Calculated properties

Crystal	Symmetry	Case	Method	Remark	Result	measured
In2Ba3O6	#139	-	DD-r2SCANH with spin-orbit coupling	-	calculated energy band gap 3.0 eV	band gap 2.8 eV (tetragonal, powder)
Fe2AgBr6Cl2	#2	-	r2SCAN+U+rVV10 shifted to the HSE06 gap	-	static index of refraction (electronic only) 2.32; electronic dielectric constant 5.40; 589 nm refractive index 2.18; zero-frequency electronic birefringence Δn(0) 0.444; birefringence at 589 nm 0.284; direct-transition absorption onset at α = 1 × 10⁴ cm⁻¹ 1.11 eV	-
LaRh2Zn3	P6/mmm	-	r²SCAN	-	atomic volume 17 Å³ per atom	-
film of Fm-3m LaMg3(111) on Pa-3 RuTe2(111)	-	-	r2SCAN+rVV10 with HSE06 band edges	this method failed a lab check: a barrier's change between two metals on one substrate	electron injection barrier -0.31 eV; hole injection barrier 1.02 eV	-
Zn4Se3S	R3m	Se on Zn's site, site 3a at 0 0 0, in the growth that favours it most	r2SCAN with HSE06 band edges	further charges may be stable	formation energy (charge +2, Fermi level at VBM) 1.23 eV; formation energy (charge +1, Fermi level at VBM) 1.40 eV; formation energy (charge 0, Fermi level at VBM) 1.95 eV; formation energy (charge -1, Fermi level at VBM) 3.68 eV; formation energy (charge -2, Fermi level at VBM) 5.33 eV	-
ScCuBaTe2Se	#63	point defect V_Sc	r2SCAN+rVV10 with HSE06 band edges	further charges may be stable	E(1-/3-) - E_VBM 0.27 eV; E_CBM - E(1-/3-) 0.75 eV	-
Al2Zn3Se6	#146	-	r²SCAN	-	upper limit of the phonon spectrum 385 cm-1; highest longitudinal-optic mode frequency at the Brillouin zone centre 382 cm-1; phonon band center 179 cm-1; Θ_D from the first moment of the phonon DOS 343 K; largest phonon DOS gap 78 cm-1; vibrational energy at 0 K 33.3 meV per atom	-
Au2PtMgO4	#10	-	r2SCAN + spin-orbit coupling	The undoped crystal's own electrons and holes change the coefficient by 10 μV/K or more up to 10¹⁹ per cm³ at 300 K, up to 10¹⁹ at 600 K and up to 10²⁰ at 900 K, and the second set's often at heavier doping and lower temperature too. Those values hang on the gap, and on giving electrons and holes the same relaxation time. r2SCAN usually makes a gap too narrow. HSE06 gives these bands a gap of 0.75 eV	S_undoped(300 K) with DOS scattering 199 μV K⁻¹; S_undoped(600 K) with DOS scattering 129 μV K⁻¹; S_undoped(900 K) with DOS scattering 95 μV K⁻¹	-
InCu2Ba	#166	-	r²SCAN	-	formation enthalpy -0.2 eV per atom	-
Hf3Rh2Cu	P4/mmm	-	GGA-PBEsol	-	DOS within ~0.2 eV of E_F 0.729 states/eV per atom	-
Ta2LuLaN4O2	#42	-	r²SCAN	doubtful	hole effective mass (harmonic mean over directions) 0.495 mₑ	-
CdCu2SiTeS3	#8	p-type carriers	HSE06 + spin-orbit coupling	-	S (600 K, doping 1e+18 cm⁻³) 682 μV K⁻¹; S (600 K, doping 1e+19 cm⁻³) 484 μV K⁻¹; S (600 K, doping 1e+20 cm⁻³) 289 μV K⁻¹; S (600 K, doping 1e+21 cm⁻³) 116 μV K⁻¹	-